Computed values

Calculations on TaNb2 (space group I4/mmm) (on the lattice of TaMo2) with PBEsol yield a c13 of 207.7 GPa, a c33 of 377.9 GPa, a c44 of 46.43 GPa, a direction-averaged ωp of 9.186 eV, an ωp (basal plane) of 9.472 eV and a ħω_p,c of 8.585 eV.

Calculations on MoP (space group P6̄m2, No. 187) with PBEsol yield a c13 of 167.7 GPa, a c33 of 517.2 GPa, a c44 of 183.8 GPa, a Poisson's ratio from the Hill-averaged bulk and shear moduli of 0.246, a speed of sound (longitudinal, polycrystalline) of 7.617 km/s and a transverse wave speed cT in a polycrystalline solid of 4.422 km/s.

Calculations on Al2AsSb (space group P-4m2) with PBE+D3(BJ) yield a c13 of 47.00 GPa, a c33 of 92.96 GPa, a c44 of 43.43 GPa, a Poisson's ratio from the Hill-averaged bulk and shear moduli of 0.270, a Vickers hardness (empirical model) of 5.115 GPa and a speed of sound (longitudinal, polycrystalline) of 5.169 km/s.

In the lab, BN (P63mc) shows a Knoop hardness of 34 GPa (wurtzite (w-BN)) and a longitudinal speed of sound of 16000 m/s (wurtzite, orientational average, inelastic X-ray scattering). In the lab, BN (cubic, F-43m) shows a Poisson's ratio of 0.15. With PBEsol, we obtain for w-BN (space group P63mc) a c13 of 61.44 GPa, a c33 of 1047 GPa, a c44 of 332.9 GPa, a Poisson's ratio from the Hill-averaged bulk and shear moduli of 0.122, a Vickers hardness (empirical model) of 58.72 GPa and a speed of sound (longitudinal, polycrystalline) of 16.07 km/s.

Calculations on CN₂TiV₂ (space group P6̄m2, No. 187) with PBEsol yield a c13 of 114.8 GPa, a c33 of 809.0 GPa, a c44 of 171.3 GPa, a largest local spin magnetic moment μ_spin of 0.338 μ_B, a direction-averaged ωp of 3.499 eV and an ωp (basal plane) of 3.919 eV.

With r2SCAN, we obtain for W2RuCu (space group I4/mmm) a c13 of 218.4 GPa, a c33 of 407.2 GPa, a c44 of 147.5 GPa, a direction-averaged ωp of 5.343 eV, an ωp (basal plane) of 5.880 eV and a ħω_p,c of 4.060 eV.

With PBE, we obtain for Ca₂N (space group R3̄m, No. 166) a c13 of 5.77 GPa, a c33 of 53.34 GPa, a c44 of 3.42 GPa and a Poisson's ratio from the Hill-averaged bulk and shear moduli of 0.309.

Calculations on CdPd (space group P4/mmm, No. 123) with PBEsol yield a c13 of 128.2 GPa, a c33 of 165.1 GPa, a c44 of 77.58 GPa, a Poisson's ratio from the Hill-averaged bulk and shear moduli of 0.350, a speed of sound (longitudinal, polycrystalline) of 4.266 km/s and a transverse wave speed cT in a polycrystalline solid of 2.047 km/s.

Calculations on CNVW (space group P3m1, No. 156) with PBEsol yield a c13 of 149.9 GPa, a c33 of 907.8 GPa, a c44 of 272.2 GPa, a direction-averaged ωp of 2.154 eV, an ωp (basal plane) of 2.218 eV and a ħω_p,c of 2.018 eV.

Calculations on ε-In₂S₃ with PBEsol yield a c13 of 53.74 GPa, a c33 of 111.3 GPa, a c44 of 19.94 GPa, a Poisson's ratio from the Hill-averaged bulk and shear moduli of 0.359, a speed of sound (longitudinal, polycrystalline) of 4.791 km/s and a transverse wave speed cT in a polycrystalline solid of 2.246 km/s.

Calculations on Ge₂HfNb (space group P4/mmm, No. 123) with r2SCAN yield a c13 of 45.16 GPa, a c33 of 317.9 GPa, a c44 of 34.25 GPa, a direction-averaged ωp of 4.361 eV, an ωp (basal plane) of 4.118 eV and a ħω_p,c of 4.811 eV.

In experiments on unstrained SnS2 (2H (also labelled 1T), trigonal berndtite, P-3m1), the C33 is 39 GPa (single crystal, 295 K, rho*v_L^2 from time-domain Brillouin scattering velocity). With PBE+D3(BJ), we obtain for 2H-SnS2 (space group P-3m1) (-1.5% biaxial strain in the (0001) plane) a c13 of 14.13 GPa, a c33 of 32.33 GPa, a c44 of 10.04 GPa and a Poisson's ratio from the Hill-averaged bulk and shear moduli of 0.247.

With PBEsol, we obtain for CuRuTi₂ (space group P4/mmm, No. 123) a c13 of 143.4 GPa, a c33 of 217.3 GPa, a c44 of 71.58 GPa, a Poisson's ratio from the Hill-averaged bulk and shear moduli of 0.334, a speed of sound (longitudinal, polycrystalline) of 5.946 km/s and a transverse wave speed cT in a polycrystalline solid of 2.967 km/s.

With PBEsol, we obtain for C₂HfTa (space group P3̄m1, No. 164) a c13 of 120.5 GPa, a c33 of 687.7 GPa, a c44 of 123.3 GPa, a Poisson's ratio from the Hill-averaged bulk and shear moduli of 0.242, a speed of sound (longitudinal, polycrystalline) of 6.140 km/s and a transverse wave speed cT in a polycrystalline solid of 3.584 km/s.

With PBEsol, we obtain for Al₂As₂InSb (space group I4̄m2, No. 119) a c13 of 45.62 GPa, a c33 of 87.25 GPa, a c44 of 40.24 GPa, a Poisson's ratio from the Hill-averaged bulk and shear moduli of 0.278, a Vickers hardness (empirical model) of 4.701 GPa and a speed of sound (longitudinal, polycrystalline) of 4.708 km/s.

Calculations on CdSe₂TeZn₂ (space group P3m1, No. 156) with PBEsol yield a c13 of 35.28 GPa, a c33 of 97.99 GPa, a c44 of 18.06 GPa, a Poisson's ratio from the Hill-averaged bulk and shear moduli of 0.327, a speed of sound (longitudinal, polycrystalline) of 3.845 km/s and a transverse wave speed cT in a polycrystalline solid of 1.948 km/s.

With PBEsol, we obtain for Mg₃P₂ (space group P3̄m1, No. 164) a c13 of 33.22 GPa, a c33 of 104.0 GPa, a c44 of 33.14 GPa, a Poisson's ratio from the Hill-averaged bulk and shear moduli of 0.297, a speed of sound (longitudinal, polycrystalline) of 6.696 km/s and a transverse wave speed cT in a polycrystalline solid of 3.596 km/s.

Experimentally, CMo (phase not stated) has a Poisson's ratio of 0.2038 (298 K, sample density 7.60 g/cm3, not fully dense). With PBEsol, we obtain for gamma-CMo a c13 of 178.1 GPa, a c33 of 899.5 GPa, a c44 of 274.4 GPa, a Poisson's ratio from the Hill-averaged bulk and shear moduli of 0.218, a speed of sound (longitudinal, polycrystalline) of 9.027 km/s and a transverse wave speed cT in a polycrystalline solid of 5.418 km/s.

As measured, Ga2O3 (β, C2/m) has a Poisson's ratio of 0.295 (298 K, Voigt average of measured single-crystal stiffnesses). Calculations on corundum-type Ga₂O₃ with PBEsol yield a c13 of 130.2 GPa, a c33 of 341.2 GPa, a c44 of 80.21 GPa, a Poisson's ratio from the Hill-averaged bulk and shear moduli of 0.311, a speed of sound (longitudinal, polycrystalline) of 7.349 km/s and a transverse wave speed cT in a polycrystalline solid of 3.853 km/s.

With PBEsol, we obtain for ordered Mg₀.₅Hg₀.₅S (space group P4̄m2, No. 115) (-2% biaxial strain in the (001) plane) a c13 of 54.87 GPa, a c33 of 75.10 GPa, a c44 of 23.34 GPa, an E(ε) − E(0) of 2.870 meV/atom, a mean in-plane stress (negative in compression) of -0.981 GPa and a Poisson's ratio from the Hill-averaged bulk and shear moduli of 0.383.

Calculations on PtS₈Sn₃ (space group R3̄m, No. 166) with PBE yield a c13 of 19.45 GPa, a c33 of 97.40 GPa and a c44 of 25.18 GPa.

With PBEsol, we obtain for CHfNZr (space group P3m1, No. 156) a c13 of 108.4 GPa, a c33 of 546.0 GPa, a c44 of 125.6 GPa, a direction-averaged ωp of 4.441 eV, an ωp (basal plane) of 3.720 eV and a ħω_p,c of 5.612 eV.

Calculations on C₂SiTi (space group P4̄m2, No. 115) with PBEsol yield a c13 of 139.1 GPa, a c33 of 301.9 GPa, a c44 of 47.17 GPa, a Poisson's ratio from the Hill-averaged bulk and shear moduli of 0.363, a speed of sound (longitudinal, polycrystalline) of 8.640 km/s and a transverse wave speed cT in a polycrystalline solid of 4.001 km/s.